Q: What does r²SCAN give for orthorhombic Cs₂LiPO₄ (space group Cmc2₁, No. 36)?
A: The ΔHf is -2.45 eV atom⁻¹.

Q: What does r2SCAN+rVV10 give for orthorhombic Li₃GaP₂ (lithium gallium phosphide) (space group Cmce, No. 64)?
A: The calculated density is 2.60 g/cm^3, the formation energy with respect to competing phases is -39 meV/atom and the crystal binding energy relative to isolated atoms is 3.24 eV atom⁻¹.
In the lab, Li3GaP2 (fluorite type) shows a density of 2.48 g/cm³.

Q: What does r²SCAN give for cubic CuScIn₂Cl₆ (copper scandium indium chloride) (space group Fm3̄m, No. 225)?
A: The calculated density is 3.70 g/cm^3, the formation energy with respect to competing phases is 100 meV/atom and the crystal binding energy relative to isolated atoms is 3.51 eV atom⁻¹.

Q: What does PBE0 give for BaBeF4 (space group Pnma)?
A: The theoretical VBM–CBM gap is 10.70 eV.

Q: What does PBE+D3(BJ) give for a sheet of GeS2 (space group P42/nmc) (2 layers)?
A: The energy of cleavage is 0.33 J m-2.

Task: estimate the GFN1-xTB (tight binding) result for B2NP (space group P-4m2).
Answer: lowest ω_opt(Γ) (< 0 if imaginary) 232.3 cm^-1

Task: estimate the r²SCAN result for tetragonal CsLiMoO₄ (lithium cesium molybdate) (space group I4̄, No. 82).
Answer: calculated density 3.48 g/cm^3 and crystal binding energy relative to isolated atoms 5.08 eV atom⁻¹

Task: estimate the r²SCAN result for orthorhombic GdOF (gadolinium oxyfluoride) (space group Cmcm, No. 63).
Answer: ΔHf -3.97 eV atom⁻¹
In experiments on GdOF (R-3m), the formation enthalpy is -1201 kJ/mol (powder, 298 K, oxide melt drop solution calorimetry).

Q: What does HSE06+D3 give for hexagonal MoTe₂ (molybdenum ditelluride) (space group P6₃/mmc, No. 194)?
A: The atomic volume is 22.9 A^3/atom.
When it is measured, the volume is 24.96 Å³/atom (diffraction).

Task: estimate the r2SCAN+rVV10 result for Si4BiAs5 (space group Cm).
Answer: calculated density 4.79 g/cm^3, formation energy with respect to competing phases 37 meV/atom and crystal binding energy relative to isolated atoms 3.77 eV atom⁻¹

Q: What does r2SCAN+rVV10 give for monoclinic MgHgPO₄ (space group C2/c, No. 15)?
A: The ΔHf is -2.27 eV atom⁻¹.

Q: What does HSE06, with the vacuum from r2SCAN+rVV10 give for the (100) monoclinic Pb₄Sc₁₆O₁₉F₁₈ surface (space group C2, No. 5)?
A: The ionization energy of the lowest-energy surface (HSE06) is 5.18 eV and the surface EA (HSE06) is 1.38 eV.

Q: What does GGA-PBEsol give for Y2C2S (space group C2/m)?
A: The atomic volume is 16.3 A^3/atom.

Q: What does r²SCAN give for monoclinic LaBiIrO₆ (lanthanum bismuth iridium oxide) (space group P2₁, No. 4)?
A: The ΔHf is -1.75 eV atom⁻¹.

Q: What does GGA-PBEsol give for WTa2 (space group P-3m1)?
A: The 300 K lattice-scattering resistivity in the basal plane is 10.71 μΩ·cm, the phonon-limited resistivity along the c axis at 300 K is 11.19 μΩ·cm, the λ is 0.557 and the electronic mean free path ℓ at 300 K is 6.574 nm.

Task: estimate the VASP (PBEsol with hybrid band edges) result for GaSe doped to 10^16.5 cm⁻³ with nitrogen and grown at 900 °C with the anion chemical potential a fraction 1 of the way from the anion-poor to the anion-rich limit.
Answer: log10 of the hole concentration in cm⁻³ 12.14, acceptor energy level 0.365 eV and dopant chemical potential relative to saturation 0.359 eV